First-principles data

rhombohedral YAuTe2 (R-3m) by r2SCAN meta-GGA (remark: without LO-TO splitting) => highest Γ-point phonon frequency 208 cm^-1
tetragonal LiLa2CuO2S2 (P-4m2), -0.8% biaxial strain in the (100) plane by r2SCAN+D4 (remark: without LO-TO splitting) => highest Γ-point phonon frequency 493 cm^-1
hexagonal RbC (P-62m), on the lattice of CsC by r2SCAN meta-GGA (remark: without LO-TO splitting) => highest Γ-point phonon frequency 1851 cm^-1
tetragonal LaPd2Sb2 (P4/nmm) by r2SCAN meta-GGA (remark: has imaginary modes; without LO-TO splitting) => highest Γ-point phonon frequency 201 cm^-1
tetragonal CdSiN2 (I-42d), +1.2% biaxial strain in the (001) plane by SOGGA (remark: without LO-TO splitting) => highest Γ-point phonon frequency 895 cm^-1
Zn2SiGeSe6 (R3), +1.5% uniaxial strain along [0001] by HSE06+D3(BJ) (remark: without LO-TO splitting) => highest Γ-point phonon frequency 383 cm^-1
InGaAs2 (Cm), on the lattice of InGaSb2 by r2SCAN meta-GGA (remark: without LO-TO splitting) => highest Γ-point phonon frequency 188 cm^-1
orthorhombic cadmium metatantalate (Imm2) by DFT (PBEsol) (remark: without LO-TO splitting) => highest Γ-point phonon frequency 923 cm^-1
Hg2SnGeP4 (I-4) by SevenNet-0 (machine-learned potential) (remark: without LO-TO splitting) => highest Γ-point phonon frequency 322 cm^-1
rhombohedral Ni2Ge2STe3 (R3m) by r2SCAN meta-GGA (remark: without LO-TO splitting) => highest Γ-point phonon frequency 232 cm^-1
wurtzite indium monoarsenide (P63mc), +0.8% uniaxial strain along [0001] by PET-MAD-S 1.6+D3(BJ) (machine-learned potential) (remark: without LO-TO splitting) => highest Γ-point phonon frequency 213 cm^-1 [lab value: InAs (P63mc): highest zone-centre phonon 217.2 cm⁻¹ (nanostructure, 78 K, Raman scattering)]
thortveitite-type manganese(II) diarsenate by r2SCAN+U (remark: has imaginary modes; without LO-TO splitting) => highest Γ-point phonon frequency 957 cm^-1
cubic potassium metatantalate, started as P4mm by PET-OMAD-S (machine-learned potential) (remark: without LO-TO splitting) => highest Γ-point phonon frequency 525 cm^-1 [lab value: highest zone-centre phonon 838 cm⁻¹ (cubic perovskite, 232 K, infrared reflectance)]
trigonal Ga2Al2PAs3 (P3m1) by DFT (PBEsol) (remark: without LO-TO splitting) => highest Γ-point phonon frequency 423 cm^-1
orthorhombic Zr3GeO8 (Pmmm) by DFT (PBEsol) (remark: without LO-TO splitting) => highest Γ-point phonon frequency 822 cm^-1
ScPtCuZn (I-4m2), on the lattice of ScPtPdZn by MACE-MPA-0 (machine-learned potential) (remark: without LO-TO splitting) => highest Γ-point phonon frequency 221 cm^-1
cubic iridium triantimonide (Im-3), -0.8% biaxial strain in the (111) plane by DFT (PBEsol) (remark: without LO-TO splitting) => highest Γ-point phonon frequency 219 cm^-1
triclinic SrAl2(P2O7)2 (P-1) by r2SCAN meta-GGA (remark: without LO-TO splitting) => highest Γ-point phonon frequency 1266 cm^-1
trigonal Ba2MnPtO6 (P-3m1) by r2SCAN+U (remark: has imaginary modes; without LO-TO splitting) => highest Γ-point phonon frequency 636 cm^-1
cubic MgCuIn (F-43m) by DFT (PBEsol) (remark: without LO-TO splitting) => highest Γ-point phonon frequency 226 cm^-1
orthorhombic In4Sb3Se (Pmm2) by r2SCAN meta-GGA (remark: without LO-TO splitting) => highest Γ-point phonon frequency 147 cm^-1
trigonal CsHgInI6 (P312) by r2SCAN meta-GGA (remark: without LO-TO splitting) => highest Γ-point phonon frequency 141 cm^-1
hexagonal Ti2CuAg3 (P-6m2) by r2SCAN meta-GGA (remark: without LO-TO splitting) => highest Γ-point phonon frequency 221 cm^-1
tetragonal ordered CdS0.2Se0.8 (I-4) by r2SCAN meta-GGA (remark: without LO-TO splitting) => highest Γ-point phonon frequency 262 cm^-1
monoclinic Mg2Cd2Zn2SO5 (C2) by r2SCAN meta-GGA (remark: without LO-TO splitting) => highest Γ-point phonon frequency 530 cm^-1
cubic Sr2BiTaO6 (Fm-3m) by HSE06 hybrid DFT (remark: without LO-TO splitting) => highest Γ-point phonon frequency 857 cm^-1
monoclinic barium triselenide (Pc) by r2SCAN+rVV10 (remark: without LO-TO splitting) => highest Γ-point phonon frequency 258 cm^-1
Tl-1212 TlBa2YCu2O7 by r2SCAN meta-GGA (remark: has imaginary modes; without LO-TO splitting) => highest Γ-point phonon frequency 593 cm^-1
rhombohedral Sc2ZnGeO6 (R-3) by r2SCAN meta-GGA (remark: without LO-TO splitting) => highest Γ-point phonon frequency 706 cm^-1
orthorhombic RuRh4Ni (Amm2) by SevenNet-l3i5 (machine-learned potential) (remark: without LO-TO splitting) => highest Γ-point phonon frequency 243 cm^-1
monoclinic Cd3PBrI2 (Pm), -0.75% uniaxial strain along [010] by r2SCAN meta-GGA (remark: without LO-TO splitting) => highest Γ-point phonon frequency 345 cm^-1
W5Ti3 (Pm) by MACE-MPA-0 (machine-learned potential) (remark: without LO-TO splitting) => highest Γ-point phonon frequency 267 cm^-1